First-principles data

r2SCAN+rVV10 gives 1T-SiTe2 an energy above hull of 121 meV/atom, a cohesive energy of 3.24 eV/atom, a states at Fermi level of 0.49 per eV per atom, an unenhanced Sommerfeld coefficient of 3.45 mJ/(mol K²), a density of 5.62 g/cm³ and a formation energy with spin-orbit coupling of 0.038 eV/atom. As measured, SiTe2 (phase not stated) has a density of 4.39 g/cm³.

r²SCAN predicts that hafnium iron germanide (HfFe4Ge6) in I-42m, #121 has an energy above hull of 155 meV/atom, a cohesive energy of 4.42 eV/atom, a states at Fermi level of 0.06 per eV per atom, an unenhanced Sommerfeld coefficient of 1.5 mJ/(mol K²), a density of 8.61 g/cm³ and a formation energy with spin-orbit coupling of -0.029 eV/atom.

PBEsol+DMFT gives CuTi2SbP2 in Pmm2 an electronic heat capacity coefficient γ of 13.392 mJ/(mol K²).

r²SCAN predicts that hafnium selenide (Hf4Se) in I-42d, #122 has an energy above hull of 87 meV/atom, a cohesive energy of 6.07 eV/atom, a states at Fermi level of 0.28 per eV per atom, an unenhanced Sommerfeld coefficient of 3.25 mJ/(mol K²), a density of 12.44 g/cm³ and a formation energy with spin-orbit coupling of -0.470 eV/atom.

r2SCAN+rVV10, harmonic, at constant volume predicts that tin molybdenum oxide (SnMo2O8) in C2, #5 has a harmonic heat capacity at 298 K by r2SCAN of 201 J/(mol K).

harmonic phonons in HSE06 (as a correction to r2SCAN's) predicts that Ga2BaB2O7 in Cmcm, #63 has a vibrational entropy at 298 K by HSE06 of 217 J/(mol K), a harmonic heat capacity at 298 K by HSE06 of 197 J/(mol K), a ratio of the lowest phonon gap's upper edge to its lower (1 if there is no gap) by HSE06 of 1.02, a highest phonon at Γ without the LO shift by HSE06 of 1407 cm⁻¹, a most imaginary phonon (negative, or 0 if there is none) by HSE06 of 0 cm⁻¹ and a lowest optical phonon at Γ (negative if imaginary) by HSE06 of 62 cm⁻¹.

r²SCAN predicts that the Zr-Co compound Zr3Co2 in Immm, #71 has an energy above hull of 141 meV/atom, a cohesive energy of 5.42 eV/atom, a states at Fermi level of 0.94 per eV per atom, an unenhanced Sommerfeld coefficient of 11.00 mJ/(mol K²) and a density of 7.42 g/cm³.

PBEsol+DMFT predicts that the (100) surface of AgCuTeO in P4/nmm (11.3 Å film) has an electronic heat capacity coefficient γ of 5.944 mJ/(mol K²).

r²SCAN gives the Mg-Ti-Cu-Al compound MgTiCu4Al2 in P4/mmm, #123 an energy above hull of 28 meV/atom, a cohesive energy of 3.91 eV/atom, a states at Fermi level of 0.26 per eV per atom, an unenhanced Sommerfeld coefficient of 4.88 mJ/(mol K²) and a density of 5.80 g/cm³.

r2SCAN+rVV10 gives La3GaI3 in I4132 an energy above hull of 0.0 meV/atom, a cohesive energy of 4.22 eV/atom, a states at Fermi level of 0.45 per eV per atom, an unenhanced Sommerfeld coefficient of 7.42 mJ/(mol K²), a density of 5.61 g/cm³ and a formation energy with spin-orbit coupling of -1.344 eV/atom.

r²SCAN gives the Hf-Fe-Pd-Al compound HfFePdAl in F-43m, #216 an energy above hull of 101 meV/atom, a cohesive energy of 5.19 eV/atom, a states at Fermi level of 0.46 per eV per atom, an unenhanced Sommerfeld coefficient of 4.32 mJ/(mol K²), a density of 10.03 g/cm³ and a formation energy with spin-orbit coupling of -0.518 eV/atom.

r²SCAN gives V2WMo3 in Cmmm an energy above hull of 21 meV/atom, a cohesive energy of 5.80 eV/atom, a states at Fermi level of 0.48 per eV per atom, an unenhanced Sommerfeld coefficient of 6.78 mJ/(mol K²), a density of 10.69 g/cm³ and a formation energy with spin-orbit coupling of -0.098 eV/atom.

PBEsol+DMFT gives TaNbMo2 in Pmmm an electronic heat capacity coefficient γ of 6.148 mJ/(mol K²).

r²SCAN gives the Zr-Ta-Nb compound ZrTaNb in Imma, #74 an energy above hull of 70 meV/atom, a cohesive energy of 6.63 eV/atom, a states at Fermi level of 1.76 per eV per atom, an unenhanced Sommerfeld coefficient of 12.42 mJ/(mol K²), a density of 10.02 g/cm³ and a formation energy with spin-orbit coupling of 0.060 eV/atom.

PBEsol+DMFT predicts that a (110) slab of V-W-Fe compound VWFe2 in P4/mmm, #123 (7.8 Å film) has an electronic heat capacity coefficient γ of 13.896 mJ/(mol K²).

PET-OMAD-S (machine-learned potential) predicts that InAlO3 in R-3 has a lowest optical phonon at the zone centre (negative if imaginary) of 143.0 cm⁻¹, a mean linear thermal expansion coefficient at 300 K of 6.640 10⁻⁶/K, a mean Grüneisen parameter at 300 K of 1.328, a heat capacity at constant pressure at 300 K of 92.60 J/(mol K) and an entropy at 298.15 K of 80.25 J/(mol K).

PBEsol with the coupling to phonons gives LaRh3B2 in P6/mmm a Sommerfeld coefficient γ of 12.26 mJ/(mol K²). Experimentally, it has a Sommerfeld coefficient of 11.82 mJ/(mol K²) (from the heat capacity, on a polycrystal).

r²SCAN gives the Y-Zr compound YZr2 in Cmcm, #63 an energy above hull of 93 meV/atom, a cohesive energy of 5.07 eV/atom, a states at Fermi level of 1.09 per eV per atom, an unenhanced Sommerfeld coefficient of 7.71 mJ/(mol K²) and a density of 5.75 g/cm³.

r²SCAN predicts that the Nb-Mo-Ru compound Nb6Mo3Ru in P21/m, #11 has an energy above hull of 7 meV/atom, a cohesive energy of 6.35 eV/atom, a states at Fermi level of 0.58 per eV per atom, an unenhanced Sommerfeld coefficient of 13.7 mJ/(mol K²) and a density of 9.39 g/cm³.

r²SCAN predicts that strontium magnesium germanide (Sr3Mg7Ge4) in C2/m, #12 has an energy above hull of 43 meV/atom, a cohesive energy of 2.79 eV/atom, a states at Fermi level of 0.28 per eV per atom, an unenhanced Sommerfeld coefficient of 9.2 mJ/(mol K²) and a density of 3.55 g/cm³.

r²SCAN gives the Mo-Pd-Au compound MoPd4Au in Pmmm, #47 an energy above hull of 0.0 meV/atom, a cohesive energy of 4.34 eV/atom, a states at Fermi level of 0.58 per eV per atom, an unenhanced Sommerfeld coefficient of 8.22 mJ/(mol K²), a density of 13.02 g/cm³ and a formation energy with spin-orbit coupling of -0.097 eV/atom.

r²SCAN gives the Ru-Rh compound RuRh in P4/mmm, #123 a mean linear thermal expansion coefficient at 300 K of 7.970 10⁻⁶/K, a mean Grüneisen parameter at 300 K of 2.521, a heat capacity at constant pressure at 300 K of 49.42 J/(mol K) and an entropy at 298.15 K of 62.76 J/(mol K).

r²SCAN gives TiFeCoGa in F-43m a lowest optical phonon at the zone centre (negative if imaginary) of 243.5 cm⁻¹, a mean linear thermal expansion coefficient at 300 K of 7.832 10⁻⁶/K, a mean Grüneisen parameter at 300 K of 1.605, a heat capacity at constant pressure at 300 K of 90.40 J/(mol K) and an entropy at 298.15 K of 95.36 J/(mol K).

PBEsol+DMFT predicts that tin niobium lead oxide (Sn2NbPbO6) in P4mm, #99 (on the lattice of Sn2TiPbO6) has an electronic heat capacity coefficient γ of 5.97 mJ/(mol K²).